Computed values

| formula | symmetry | system | method | volume per atom [Å^3/atom] | experiment |
|---|---|---|---|---|---|
| Ca-Y-Pt compound CaY3Pt8 | No. 156 | - | r²SCAN | 18.7 | - |
| scandium rhodium tin germanide Sc2Rh5SnGe2 | No. 127 | - | r²SCAN | 16.1 | - |
| anatase (TiO2) | - | +0.8% (001) biaxial strain | PET-OMat-S (machine-learned potential) | 11.8 | unstrained TiO2 (I41/amd): volume 11.35 Å³/atom (298 K, diffraction) |
| La-Pt-Au compound La2PtAu | No. 123 | - | HISS | 25.9 | - |
| Mn-Co-Fe-Al compound MnCoFe2Al8 | No. 123 | superlattice with a 2 + 2 repeat | GGA-PBEsol | 12.6 | - |
| barium silicide Ba6Si | No. 57 | - | r²SCAN | 56.2 | - |
| LaFeSnO5 | Pna21 | - | r2SCAN+U+rVV10 | 13.1 | - |
| Ti-Mo-Co-Al compound TiMoCo8Al2 | No. 156 | - | GGA-PBEsol | 11.5 | - |
| C5H6N2O2 | Ibam | - | r2SCAN+rVV10 | 8.6 | volume 9.01 Å³/atom (123 K, diffraction) |
| lithium magnesium zinc nitride Li2MgZnN2 | No. 160 | - | GGA-PBEsol | 9.9 | - |
| TaNi2Te2S | No. 11 | - | r2SCAN+rVV10 | 21.1 | - |
| Cu3SbS4 | No. 215 | - | GGA-PBEsol | 19.0 | Cu3SbS4 (I-42m): volume 19.49 Å³/atom (diffraction) |
| barium protactinium oxide Ba3PaO6 | No. 148 | - | r²SCAN | 20.6 | - |
| hafnium rhodium phosphide HfRh2P2 | No. 164 | - | PET-OMat-S (machine-learned potential) | 15.7 | - |
| rutile-type IrO2 | - | - | r²SCAN | 10.6 | volume 10.68 Å³/atom (diffraction) |
| La-Co-Au compound La8CoAu2 | No. 12 | - | r²SCAN | 32.6 | - |
| copper hafnium ruthenium sulfide Cu2HfRuS5 | No. 82 | - | r2SCAN+rVV10 | 17.6 | - |
| Hf2CBi | No. 194 | - | GGA-PBEsol | 17.7 | - |
| ZrTa2C | Cmmm | - | r2SCAN+SOC | 16.3 | - |
| PbSb2O6 | P-31m | - | r²SCAN | 14.7 | volume 14.49 Å³/atom (diffraction) |
| Sr-Zn-Al compound SrZn2Al2 | No. 123 | - | HSE | 20.8 | - |
| cesium gallium chloride Cs8Ga11Cl | No. 167 | - | r²SCAN | 36.8 | - |
| Y2Co2GeSiC | No. 8 | - | r²SCAN | 15.7 | - |
| BePb4SSe4 | R3m | - | OFR2 | 30.9 | - |
| Nb2CSe2 | No. 166 | - | r2SCAN+rVV10 | 17.5 | - |
| Nd3WO6(BO3) | No. 173 | - | HSE | 12.9 | - |
| titanium tungsten aluminum carbide Ti3W3Al2C4 | No. 156 | ε_[0001] = +0.8%, uniaxial | DFT-LDA | 11.9 | - |
| Li-Au compound LiAu2 | No. 227 | - | GGA-PBEsol | 18.8 | - |
| V5Cr | P4/mmm | - | HSE | 12.7 | - |
| MnS | R-3m | - | r2SCAN+rVV10 | 20.9 | MnS (F-43m): volume 21.95 Å³/atom (diffraction) |
| SrHOI | No. 186 | - | SevenNet-0 (machine-learned potential) | 23.5 | - |
| lithium calcium neptunium oxide LiCa2NpO6 | No. 146 | - | r²SCAN | 13.1 | - |